When Sb₂Sr₃ (P3̄m1) is calculated with r2SCAN+rVV10, the pressure derivative of the band gap is -112 meV/GPa, the calculated slope of E_g versus the natural logarithm of volume is 3.42 eV, the calculated dE_g^dir/d ln V is -0.46 eV and the B is 30.6 GPa.
We ran SCAN on CdZn3O4 (P-4m2) (-1% uniaxial strain along [001]) and found that its calculated bandgap is 0.62 eV. As measured, CdZn3O4 (alloy, P63mc) has a band gap of 2.46 eV (film, near-band-edge luminescence).